DFT results

With r²SCAN, we obtain for AcCrS3 (Pnma) a volume per atom of 21.2 Å3/atom.

With GGA-PBE, we obtain for CdFH3Mg (#38) a calculated direct band gap of 2.395 eV.

Calculations on BeF2 (beryllium difluoride) (#180) with GW (G0W0 from PBEsol) yield a calculated band gap of 12.82 eV.

Calculations on B6O23Si7 (#46) (compare: mixture) with DFT-LDA yield a DFT-LDA atomic volume of 23.42 Å3/atom and an energy of formation ΔE_f (DFT-LDA) of -2.879 eV per atom.

Calculations on cubic BAs (F-43m) with GGA-PBE yield a reciprocal of the direction-averaged inverse hole effective mass of 0.231 m_0.

Calculations on TbRhIn5 (P4/mmm) with GGA-PBE yield a volume per atom of 23.5 Å3/atom. In the lab, it shows a volume of 22.48 Å³/atom (293 K, diffraction).

Calculations on α-ZrNCl (Pmmn) with rev-vdW-DF2 yield an area-normalized exfoliation energy of 12.3 meV/Å^2, an ionisation energy of a free-standing layer of 6.68 eV, a total magnetic moment per area of an isolated single layer of 0 μB per nm², a calculated offset of the lowest direct gap above the band gap E_g in a free-standing single layer of 0.00 eV and a calculated bandgap difference ΔE_g (isolated layer minus bulk crystal) of 0.02 eV.

With GGA-PBEsol, we obtain for a neutral Te-on-Se antisite defect (Te_Se) (3-fold site) in a sheet of Sb3ScSe2Te4 (supercell of 20 atoms) (remark: doubtful) a conduction band minimum below the vacuum level of 4.10 eV.

With r²SCAN, we obtain for CaScO2Cl (C2/m) a density ρ of 2.92 g/cm3, an energy above the convex hull of competing phases of 21 meV/atom and a cohesive energy E_c of 6.01 eV per atom.

Calculations on the sodium barium phosphide Na4BaP2 (#166) (gap: HSE06, wavelength: 589, thickness: 500) with r²SCAN yield a calculated Kane energy parameter of the lowest vertical band-to-band transition of 6.82 eV.

Calculations on Pb(HCO2)2 (lead diformate) (#44) with r²SCAN yield an ε_∞ of 3.23, a frequency of the lowest Γ-point optical mode of -42 1/cm and a maximum phonon frequency ω_max at Γ (with NAC) of 2978 1/cm.

With PBEsol with the coupling to phonons, we obtain for intermetallic ZrWRe (#74) an electronic specific heat coefficient γ of 6.54 mJ/(mol K²).

Calculations on RbRh2Bi2 (I4/mmm) with r2SCAN+rVV10, from the optical spectrum yield an intraband plasma frequency of 3.15 eV.

Calculations on CsLaFeO3 (P63/mmc) with r2SCAN+U yield a calculated direct band gap of 3.47 eV.

With r2SCAN+U, we obtain for the rubidium lithium cobalt fluoride Rb2LiCoF6 (#225) a volume per atom of 13.6 Å3/atom.

Calculations on the strontium zinc nitride Sr2ZnN2 (#139) with GGA-PBE yield a magnetization M of 0.00 μB/atom.